First-principles data

Calculations on LaEuO2I2 (space group P4mm) with the Hubbard-I limit (on PBEsol, with multiplets scaled to measurement) yield a charge-transfer energy from the filled bands to the 4f shell of 2.2 eV and a valence of the lanthanide in the Hubbard-I limit of 3.